Task: estimate the r2SCAN+rVV10 result for SnTl₂Te₃ (Pnma).
Answer: mean Tl Bader volume 30.2 Å3, mean Sn Bader volume 23.7 Å3 and mean Te Bader volume 39.6 Å3

Task: estimate the r2SCAN result for Co₆HfSi₄ (P6̄m2).
Answer: ħω_p 1.87 eV, root-mean-square Fermi velocity 2.05 ×10⁵ m/s, product of resistivity and mean free path 31.0 ×10⁻¹⁶ Ω m², ωp,min 1.82 eV, largest principal value of ωp 1.90 eV and best-axis ρλ 29.2 ×10⁻¹⁶ Ω m²

Q: What does r2SCAN+rVV10 give for trigonal Ga₂FeS₄?
A: The ratio of bulk to shear moduli (K/G) is 1.76, the vl is 4.42 km/s, the shear sound velocity is 2.51 km/s, the mean sound velocity vm is 2.79 km/s, the Debye temperature TD is 306 K and the minimum lattice thermal conductivity is 0.71 W m-1 K-1.

Task: estimate the r2SCAN result for the (110) surface of BaSrSi (F-43m) (5.5 Å film).
Answer: E_vac − E_VBM 2.49 eV

Task: estimate the r2SCAN+rVV10 result for CaTlKBr₆ (P3̄1c).
Answer: ΔE_hull 24 meV per atom, atomisation energy per atom 3.06 eV per atom, mass density 4.02 g/cm³ and DFT+SOC formation energy -1.447 eV per atom

Task: estimate the r2SCAN with HSE06 band edges result for a Zn vacancy (V_{Zn}) in ZnLa₂BaS₅ (I4/mcm).
Answer: E_ZPL (electron capture, initial charge +2) 1.50 eV and classical CC-diagram barrier to nonradiative electron trapping by a defect of charge +2 0.00 eV

Q: What does r2SCAN+rVV10 give for NpPbLiBr₆ (P3̄1c)?
A: The Np magnetic moment is 3.76 μB.

Q: What does r2SCAN+U+rVV10 give for Mo₂Ca₃O₇ (Cc)?
A: The cell volume per atom is 12.6 A^3/atom.

Task: estimate the r2SCAN + spin-orbit coupling result for SnHgAg₂TeSe₃ (Cm) (remark: The undoped crystal's own electrons and holes change the coefficient by 10 μV/K or more up to 10¹⁹ per cm³ at 300 K, up to 10²⁰ at 600 K and up to 10²⁰ at 900 K, and the second set's often at heavier doping and lower temperature too. Those values, of which some even have their sign reversed, hang on the gap, and on giving electrons and holes the same relaxation time. r2SCAN can close a real gap. HSE06 gives these bands a gap of 0.23 eV).
Answer: σ/τ (undoped, best-conducting axis, 300 K) 1.1 ×10¹⁸ per Ω m s, σ/τ (undoped, best-conducting axis, 600 K) 2.9 ×10¹⁸ per Ω m s, σ/τ (undoped, best-conducting axis, 900 K) 5.2 ×10¹⁸ per Ω m s, undoped electrical conductivity over relaxation time along the second principal axis at room temperature 0.50 ×10¹⁸ per Ω m s, undoped electrical conductivity over relaxation time along the second principal axis at 600 K 1.7 ×10¹⁸ per Ω m s and undoped electrical conductivity over relaxation time along the second principal axis at 900 K 3.4 ×10¹⁸ per Ω m s

Task: estimate the r2SCAN+rVV10 result for the Fe(110) [Im3̄m]/Co₂FeAl(110) [Fm3̄m] interface.
Answer: work of separation W_sep 5.72 J m⁻², shortest interfacial contact distance 2.41 Å and junction contact potential 0.216 eV

Task: estimate the r2SCAN result for GaBiTeO₆ (P312).
Answer: phonon free energy at 50 K 67 meV per atom, phonon free energy at 100 K 65 meV per atom, phonon free energy at 200 K 55 meV per atom, phonon free energy at 298 K 38 meV per atom, phonon free energy at 600 K -50 meV per atom and phonon free energy at 1000 K -222 meV per atom

Task: estimate the r2SCAN+rVV10 shifted to the HSE06 gap result for ScRbFr₂Br₆ (Fm3̄m).
Answer: long-wavelength refractive index 1.74, optical permittivity ε_opt 3.03, n(589 nm) 1.78, Abbe value 29, threshold energy for direct absorption of 1 per micrometer 4.98 eV and theoretical absorption onset relative to the band gap 0.23 eV

Q: What does r2SCAN+rVV10 give for PtP₂S₆ (R3)?
A: The mean Pt Bader volume is 16.2 Å3, the mean P Bader volume is 11.1 Å3 and the mean S Bader volume is 24.6 Å3.

Task: estimate the r2SCAN with HSE06 band edges result for a N-on-S substitution (N_{S}) in Y₂S₃ (Pnma) (site 4c at 0.12 0.25 0.94, in the growth that favours it most).
Answer: energy of defect formation with the Fermi level at the gap centre 1.80 eV

Q: What does r2SCAN give for CuBaGe (P6̄m2)?
A: The cell volume per atom is 26.0 A^3/atom.

Task: estimate the r2SCAN result for AcScZn2Al2 (P-3m1).
Answer: heat of formation -0.47 eV per atom

Q: What does r2SCAN+rVV10 give for C₁₃H₁₁NO₃S (P1̄)?
A: The main component Vzz of the EFG tensor at N is -2.15 ×10²¹ V/m², the EFG asymmetry parameter η at the N site is 0.44, the N NQCC (absolute value) is 1.06 MHz, the highest nuclear quadrupole resonance frequency of nitrogen is 0.914 MHz, the main component Vzz of the EFG tensor at S is -20.9 ×10²¹ V/m² and the EFG asymmetry parameter η at the S site is 0.94.

Task: estimate the PBE0 result for Ru₂CeSi₂ (I4/mmm) (remark: in its own antiferromagnetic order).
Answer: net spin moment 0.00 μB per atom

Measurements on GaLaO3 (Pnma) find a quadrupole coupling of 2 MHz (for Ga, for ⁶⁹Ga, by solid-state NMR, on a powder).
Task: estimate the r2SCAN result for GaLaO₃ (P4/mbm).
Answer: Ga NQCC (absolute value) 1.86 MHz and highest nuclear quadrupole resonance frequency of gallium 0.931 MHz

Task: estimate the r2SCAN result for Bi2(SO4)(TeO3)2 (C2/c).
Answer: stiffness matrix element C44 28.0 GPa, stiffness matrix element C55 32.0 GPa, stiffness matrix element C66 15.7 GPa, stiffness matrix element C15 3.6 GPa, stiffness matrix element C25 -6.9 GPa and stiffness matrix element C35 6.5 GPa

Task: estimate the r2SCAN result for AlGa₃Ru₄ (Pmmm).
Answer: number of electrons in occupied 4d states per Ru atom 7.5, mean energy of the filled ruthenium 4d states measured from the Fermi level -2.10 eV, number of electrons in occupied 4s states per Ga atom 0.9, mean energy of the filled gallium 4s states measured from the Fermi level -7.50 eV, number of electrons in occupied 4p states per Ga atom 2.0 and mean energy of the filled gallium 4p states measured from the Fermi level -3.95 eV

Task: estimate the a Pourbaix diagram (r2SCAN+rVV10, with tabulated energies of ions and oxides) result for Bi₂CrTi₄ (I4/mcm) (pH: 7).
Answer: Pourbaix decomposition energy at pH 7 and 1.23 V 6.75 eV per atom, fraction of non-O, non-H atoms dissolved or released as gas at pH 7 and 1.23 V 14 % and volume ratio of oxygen-containing solid products to the parent phase at pH 7 and 1.23 V 1.5

Task: estimate the r2SCAN+rVV10 result for CuK₅O₂S (P4/mmm).
Answer: theoretical band gap 1.47 eV

Q: What does r2SCAN+U give for the (110) surface of SrCaMn2O6 (Pmc21) (ending in O over half a plane of Mn and O, from the bulk band edges)?
A: The surface electron affinity (EA) is 4.83 eV.